Formula; Symmetry; Case; Functional; Remark; Result; measured
C5Cl2BrI2N; P21/c; -; rVV10; -; ΔH_f -0.01 eV/atom; -
WPd3Pt12; P4/mmm, tetragonal; -; r2SCAN; -; "W-site V_zz -1.18 ×10²¹ V/m²; EFG asymmetry parameter η at the W site 0.00"; -
Hf4Pt4TlInSb2; I-4, tetragonal; -; r2SCAN; -; ΔH_f -0.98 eV/atom; -
K2TiF5; Pnma, orthorhombic; -; r²SCAN+U; -; effective hole mass parallel to b 4.5 m_0; -
CeAuGe; P63/mmc, hexagonal; -; r2SCAN; -; magnetic moment 0.35 μ_B/atom; -
LaNi4P3; P4/mmm, tetragonal; -; r2SCAN; -; "CIE 1976 lightness 77; CIE a* -1; yellowness (b*) 15; chroma in the CIE L*a*b* colour space 15"; -
CaBi2F11; Ibam; -; r2SCAN; -; "Ca-site V_zz 1.41 ×10²¹ V/m²; EFG asymmetry parameter η at the Ca site 0.22; absolute value of eQV_zz/h at the calcium nucleus 1.39 MHz; highest NQR transition frequency for Ca 0.297 MHz; Bi-site V_zz 23.9 ×10²¹ V/m²; EFG asymmetry parameter η at the Bi site 0.20"; -
pyrite-type MnTe2; -; -; LAK; -; cell parameter a 7.132 Å; a = 6.951 Å (single crystal, single-crystal X-ray diffraction)
Ge(BF4)2; C2/m; -; r²SCAN+rVV10; elastically unstable; "stiffness matrix element C44 8.0 GPa; stiffness matrix element C55 26.2 GPa; stiffness matrix element C66 6.3 GPa; stiffness matrix element C15 -7.6 GPa; stiffness matrix element C25 -14.2 GPa; stiffness matrix element C35 -5.3 GPa"; -
GdCuAs2; P4/nmm, tetragonal; (102) face, top layer CuAs, then Gd; r2SCAN; -; mean tensile surface stress (τ_11 + τ_22)/2 -0.1 N/m; -
La4IrSn3; Pmm2; -; r2SCAN; -; density of states at the Fermi level 0.80 per eV per atom; -
calcite CaCO3; -; -; r²SCAN shifted to the HSE06 gap; -; "ordinary-ray index of refraction at a wavelength of 589 nm 1.68; RI at 589 nm (along c) 1.51"; refractive index = 1.658 (calcite, at 589 nm, in the basal plane, 293 K), refractive index = 1.486 (calcite, single crystal, at 589 nm, along c, typical value)
La2In3; P4/mbm, tetragonal; -; r2SCAN; -; "Re ε_r at 633 nm wavelength -4.7; dielectric loss factor ε″ at 633 nm wavelength 24"; -
CaCu2SiS4; I-42m; -; r2SCAN; -; "effective mass of holes in the a–b plane 1.1 m_0; hole effective mass along c 0.82 m_0"; -
Hf3VP4; P3m1, trigonal; -; PBEsol; -; "single-crystal elastic constant C13 114.9 GPa; single-crystal elastic constant C33 274.7 GPa; single-crystal elastic constant C44 145.4 GPa; max. atomic spin moment m_s 0.133 Bohr magnetons; ν (Hill average) 0.263; polycrystalline longitudinal sound velocity 5.495 km/s"; -
SrZr6O2F22; P63mc, hexagonal; -; r2SCAN; -; "Sr-site V_zz -0.25 ×10²¹ V/m²; EFG asymmetry parameter η at the Sr site 0.00; absolute value of eQV_zz/h at the strontium nucleus 1.83 MHz; highest NQR transition frequency for Sr 0.306 MHz"; -
Y3O4Cl; Cmcm, orthorhombic; -; r²SCAN shifted to the HSE06 gap; -; "refractive index at 589 nm for light polarized along a 1.89; refractive index at 589 nm for light polarized along b 1.88; RI at 589 nm (along c) 1.90"; -
HfZrO4; P21; -; r2SCAN; -; "main Raman peak position 123 1/cm; area fraction of the most intense Raman line in per cent 10; scattering efficiency of the strongest Raman line 69 ×10⁻⁹ per cm per sr; total Raman efficiency S_tot 730 ×10⁻⁹ per cm per sr; average electronic dielectric constant 4.87"; -
Y7CdGa16; P6/mmm, hexagonal; -; r2SCAN; -; bulk modulus B 77 GPa; -
Cs2LiCrBr6; P-3m1, trigonal; spins parallel; PBE0; -; max. atomic spin moment m_s 3.015 Bohr magnetons; -
V4Mo2Al3C3; C2/c; -; r2SCAN; -; "absorptive part of the interband relative permittivity at 3 eV 17; absorptive part of the interband relative permittivity at 5 eV 13"; -
InP; -; interstitial gallium diffusion, charge state +1; HSE06; -; migration energy (E_m) for three-dimensional transport 1.12 eV; -
Pr3TaO7; Cmcm; -; r2SCAN; 4f levels left out; "computed direct band gap deformation potential ∂E_g,dir/∂ln V 2.79 eV; modulus of hydrostatic compression 132 GPa"; -
Sr4MgZnSb4; Cm, monoclinic; -1.5% biaxial strain in the (001) plane; r2SCAN; -; "longest Sb–X distance (X = first-shell neighbor) 3.422 Å; out-of-plane strain normal to (001) 1.745 %"; -